DFT results

1. Ba6RhPd (C2/m): r2SCAN+rVV10 volume 48.0 Å^3/atom
2. tetragonal CuIn3As2S2 (P-4m2): TM volume 24.4 Å^3/atom
3. triclinic SiGeTe2I2 (P-1): BEEF-vdW volume 41.5 Å^3/atom
4. tetragonal SnP (I4mm): r²SCAN volume 22.4 Å^3/atom
5. monoclinic Mg2Zn4Se5Te (Cm), ε_biax = +2% in the (100) plane: PET-OMAD-S (machine-learned potential) volume 25.2 Å^3/atom
6. In2Ge2O7 (Fd-3m): PET-OMat-S (machine-learned potential) volume 11.0 Å^3/atom [lab value: In2Ge2O7 (C2/m): volume 12.73 Å³/atom (300 K, diffraction)]
7. tetragonal NbV2Mo3 (P4/mmm): r²SCAN volume 15.1 Å^3/atom
8. WPd5Te (P4/mmm): r²SCAN volume 17.4 Å^3/atom
9. orthorhombic TaV5Mn6 (Cmmm): r²SCAN volume 13.5 Å^3/atom
10. rhombohedral K3CuS2 (R-3c): r2SCAN+rVV10 volume 29.8 Å^3/atom
11. monoclinic GaAlSSe2 (Cc), ε_biax = -1.5% in the (001) plane: PET-MAD-S 1.6 (machine-learned potential) volume 23.6 Å^3/atom
12. Mg4FeRh5 (P4/mmm): r²SCAN volume 14.4 Å^3/atom
13. trigonal Ca3In2O4 (P-3m1): r²SCAN volume 16.5 Å^3/atom
14. rhombohedral CaCdSe2 (R-3m): r2SCAN+rVV10 volume 24.2 Å^3/atom
15. orthorhombic Li2Mo2O5(SeO3)2 (Pmn2_1): GGA-PBE volume 13.8 Å^3/atom
16. monoclinic KZrO3 (C2/m): HSEsol+SOC volume 14.1 Å^3/atom
17. monoclinic YScBr4Cl2 (C2/m): r2SCAN+rVV10 volume 30.3 Å^3/atom
18. SrRuCuGe2 (I-4m2): r²SCAN volume 19.0 Å^3/atom
19. monoclinic GeSnS2Se2 (Cm): rVV10 volume 23.7 Å^3/atom
20. BaIn2Bi2 (P63/mmc): r2SCAN+rVV10 volume 37.4 Å^3/atom
21. hexagonal diamond Si (P6_3/mmc): GFN1-xTB (tight binding) volume 22.0 Å^3/atom [lab value: Si (Fd-3m): volume 20.02 Å³/atom (298 K, diffraction)]
22. trigonal SnMo2O8 (P-3m1): HSE volume 17.2 Å^3/atom
23. tetragonal AgAlBr4 (I-4): r2SCAN+rVV10 volume 30.9 Å^3/atom
24. Ru2Cu2Zn3Cd (Fmmm), -1% biaxial strain in the (001) plane: SevenNet-0 (machine-learned potential) (remark: doubtful: it relaxed to a cell whose proportions differ from the given one's by over 8%) volume 14.1 Å^3/atom